Calculated properties

Sr₂Ca₂NF₅ in Immm by a hybrid's calculation of manganese's light (HSE06 ΔSCF on r²SCAN+U's structure, scaled to measurement) → energy of Mn²⁺'s emission 1.486 eV
zinc-blende InP, C-Mg pair (C_P–Mg_In) by DFT-HSE06 (remark: the host may rearrange around C_P–Mg_In(+2)) → transition level above valence band (+2/-1) 0.06 eV, transition level below conduction band (+2/-1) 1.29 eV
YNiAuSi₂ in I4̄m2 by DFT-r2SCAN → field gradient Vzz (Y) 0.53 ×10²¹ V/m², field gradient's asymmetry (Y) 0.00, field gradient Vzz (Ni) 0.12 ×10²¹ V/m², field gradient's asymmetry (Ni) 0.00, quadrupole coupling size (Ni) 0.474 MHz, highest NQR line (Ni) 0.237 MHz
P4O6 in P21/m by r²SCAN+rVV10 → mean electron effective mass 2.00 electron masses
MnCo2Al in Fm-3m by DFT-HSE06 → density of states within about 0.2 eV of the Fermi level 0.426 states/eV per atom, spin polarisation near the Fermi level -39.00 %, largest spin moment on one atom 3.956 μB
NaLaTe2O8 in I-4 by DFT-r2SCAN → energy above hull 45 meV/atom, cohesive energy 4.46 eV/atom, density 5.37 g/cm³, formation energy with spin-orbit coupling -1.762 eV/atom
TlPbDyBr₆ in P3̄1c by r²SCAN+rVV10 → electrons per atom (filled shells, Tl 6s) 2.0, band centre from the valence band top (filled shells, Tl 6s) -3.42 eV, electrons per atom (filled shells, Tl 6p) 0.8, electrons per atom (filled shells, Pb 6s) 2.0, band centre from the valence band top (filled shells, Pb 6s) -6.47 eV, electrons per atom (filled shells, Pb 6p) 1.3
tetragonal Ba₂YCu₃O₆ by r²SCAN shifted to the HSE06 gap → refractive index at long wavelengths 2.18, electronic permittivity 4.77, refractive index at 589 nm 2.31, birefringence at long wavelengths 0.327, birefringence at 589 nm 0.436, onset of direct absorption at 1 per μm 2.96 eV
Sr₂Pt₃AuIn₄ in P4̄m2 by DFT-r2SCAN → width of hyperbolic range 0.00 eV, mean interband ε2 from 800 to 2500 nm 41
Co₂HfSi₂ in I4/mmm, Si-site Fe, 1 out of 10 by PBEsol+DMFT → largest lasting moment of a d shell in the paramagnet 0.561 μB, largest instantaneous moment of a d shell 1.853 μB
Ti₃Cu₂Ga₄ in C2/m by DFT-r2SCAN → field gradient Vzz (Cu) 0.60 ×10²¹ V/m², field gradient's asymmetry (Cu) 0.20, quadrupole coupling size (Cu) 3.22 MHz, highest NQR line (Cu) 1.62 MHz
MnTe2S6 in C2/m, at 300 K by r²SCAN+rVV10 → cubic forces at classical thermal displacements percent of harmonic 17, four phonon percent of heat carrying phonons scattering 11, tunnelling percent of conductivity 6